HfPdNiAl (F-43m) by LDA -> average volume per atom 14.5 Å³/atom
CuAu$_6$Zn$_2$ (P4$_2$/mnm) by r²SCAN -> average volume per atom 16.0 Å³/atom
Mn$_{12}$P$_7$ (P$\bar{6}$) by r²SCAN -> average volume per atom 12.1 Å³/atom
BaFe$_2$PAs (I4mm), uniaxial strain ε = -0.75% along [100] by r²SCAN -> average volume per atom 18.5 Å³/atom
GaB4As2P2Sb (P1) by HSE06 -> average volume per atom 15.0 Å³/atom
AlO(OH) (Cm) by r²SCAN -> average volume per atom 8.2 Å³/atom; vs measured: AlO(OH) (Pnma): volume 7.37 Å³/atom (diffraction)
MgCdZn$_2$O$_4$ (I$\bar{4}$2m) by r²SCAN -> average volume per atom 12.8 Å³/atom
WPt$_2$Ni (P4/mmm) by HSE06 -> average volume per atom 14.2 Å³/atom